Task: estimate the r2SCAN+rVV10 result for orthorhombic K$_{3}$TlTe$_{2}$ (potassium thallium telluride) (Ibam).
Answer: average volume per atom 39.1 Å3/atom

Task: estimate the N12 result for Hf2AlC MAX phase (P63/mmc).
Answer: average volume per atom 16.1 Å3/atom

Task: estimate the r²SCAN result for monoclinic BaMg$_{3}$Al intermetallic (P2$_{1}$/m).
Answer: average volume per atom 28.8 Å3/atom

Task: estimate the AM05 result for cubic YZnAl$_{4}$ intermetallic (F$\bar{4}$3m).
Answer: average volume per atom 18.6 Å3/atom

Task: estimate the r2SCAN+rVV10 result for Rb2GeTe2Se (C2/m).
Answer: average volume per atom 38.5 Å3/atom

Task: estimate the r²SCAN result for cubic Sr$_{3}$Rh$_{4}$Sb$_{4}$ (strontium rhodium antimonide) (I$\bar{4}$3m).
Answer: average volume per atom 24.3 Å3/atom

Q: What does r²SCAN give for monoclinic Ba$_{3}$Al$_{6}$Si$_{2}$O$_{16}$ (C2)?
A: The average volume per atom is 15.0 Å3/atom.

Q: What does r²SCAN give for orthorhombic CoNiIr$_{4}$ intermetallic (Cmc2$_{1}$)?
A: The average volume per atom is 13.2 Å3/atom.

Q: What does r²SCAN give for hexagonal ZnMoN$_{2}$ (zinc molybdenum nitride) (P6$_{3}$mc)?
A: The average volume per atom is 10.5 Å3/atom.

Q: What does HSE06+D3(BJ) give for C6H6BrN (P21/m) (at 3 GPa)?
A: The average volume per atom is 9.3 Å3/atom.
In experiments on C6H6BrN (P21/m) at ambient pressure, the volume is 11.43 Å³/atom (120 K, diffraction).

Q: What does r²SCAN give for LaZnSn2 (P4/nmm)?
A: The average volume per atom is 26.0 Å3/atom.

Task: estimate the r2SCAN+rVV10 result for Sc2PBrCl (P3m1).
Answer: average volume per atom 22.2 Å3/atom